First-principles data

SrAuO2 in C2/m
functional: QSGW with the vertex
band gap by QSGW with the vertex: 3.83 eV
least direct gap by QSGW with the vertex: 3.97 eV

B20 ruthenium monosilicide
functional: QSGW with the vertex
band gap by QSGW with the vertex: 0.35 eV
least direct gap by QSGW with the vertex: 0.47 eV
expt.: band gap 0.31 eV (activated resistivity), band gap 0.26 eV (electrical transport)